First-principles data

Calculations on ZrNiAl (P-62m) with r²SCAN yield a transport spin polarization (negative if minority spins dominate) of 0.0 %, a minimum plasma frequency over all directions of 1.12 eV, a plasma frequency maximized over polarization directions of 4.66 eV, a resistivity scaling figure of merit ρ0 × λ of 24.7 10⁻¹⁶ Ω m², a (ρλ)_min (best transport axis) of 9.4 10⁻¹⁶ Ω m² and a ρ0λ along the worst transport axis of 130.8 10⁻¹⁶ Ω m².
With PET-OMAD-S (machine-learned potential), we obtain for MgGeAs2 (I-42d) an E_form of -0.23 eV atom⁻¹.
With PET-OMat-S (machine-learned potential), we obtain for ordered ZnS0.5Te0.5 (P3m1) (+3% equibiaxial strain in (0001)) a strain energy Es of 13.96 meV per atom and a mean biaxial stress (tension positive) of 2.890 GPa.
With r²SCAN, we obtain for BaYb3O4 (Pm-3m) a magnetic moment of 0.00 μ_B/atom.
With r²SCAN, we obtain for CaFe2Cl6 (P-31m) (remark: the magnetic order is undecided) a magnetic moment of 0.00 μ_B/atom.
With r²SCAN, we obtain for NiZnAs (F-43m) a volume of 14.8 Å3/atom.
Calculations on Mg3NF3 (Pm-3m) with PBEsol yield a length of lattice vector a of 4.210 angstrom, a mass per unit volume of 3.202 g/cc, an average distance from each atom to its closest neighbor of 2.105 angstrom, a shortest Mg–neighbor distance in the first coordination shell of 2.105 angstrom and a longest Mg bond length in the first coordination shell of 2.105 angstrom. Experiment gives Mg3NF3 (Pm-3m) a = 4.216 Å (cubic, powder X-ray diffraction) and a density of 3.18 g/cm³ (cubic, X-ray density, powder X-ray diffraction).
With PET-OMat-S (machine-learned potential), we obtain for ordered Ta0.75Nb0.25C (P4/mmm) a volume of 11.3 Å3/atom.
With r²SCAN, we obtain for CsOs2B2 (I4/mmm) a volume of 20.9 Å3/atom.
Calculations on alpha-titanium (P6_3/mmc) (+1.5% equibiaxial strain in (0001)) with PET-OMat-S (machine-learned potential) yield a volume of 17.7 Å3/atom. Measurements on unstrained Ti (P63/mmc) find a volume of 17.64 Å³/atom (diffraction).
With r²SCAN, we obtain for Li8Sr2Ga9 (R-3m) a mass per unit volume of 4.10 g/cc, a formation energy with respect to competing phases of 92 meV per atom, an atomization energy per atom of 2.53 eV atom⁻¹ and an electronic density of states at the Fermi level N(EF) of 0.30 per eV per atom.
Calculations on sodium tetrafluoroaluminate (Cmcm) with r²SCAN yield a calculated direct band gap of 7.74 eV.
Calculations on Sn4Bi3 (R-3m) (spin-restricted) with r2SCAN+rVV10 yield an E_form of 0.08 eV atom⁻¹.
With r²SCAN, we obtain for NaCd2 (P6/mmm) an E_form of -0.12 eV atom⁻¹. Experiment gives NaCd2 (γ) a formation enthalpy of -35 kJ/mol.
With PET-OMAD-S (machine-learned potential), we obtain for Hg4SeTe3 (P-4m2) a volume of 33.1 Å3/atom.
Calculations on CuNiP (P-62m) with SevenNet-l3i5 (machine-learned potential) (remark: doubtful: it relaxed to a cell whose proportions differ from the given one's by over 8%) yield a lowest Γ-point phonon frequency excluding acoustic modes (imaginary reported as negative) of -78.76 cm-1.